Calculated properties

PdSi3P2 (P1)
functional: r²SCAN
formation energy: -0.3 eV atom⁻¹

B2 IrAl (Pm-3m, #221)
functional: PBE+D3
formation energy: -1.0 eV atom⁻¹
measured: formation enthalpy = -185.5 kJ/mol (powder, direct synthesis calorimetry)

La6BiAs2P3 (C2/m, #12)
functional: r²SCAN+rVV10
formation energy: -1.7 eV atom⁻¹

RbInThCl6 (P-31c)
functional: r²SCAN+rVV10
energy offset between the first and second valence bands: 0.25 eV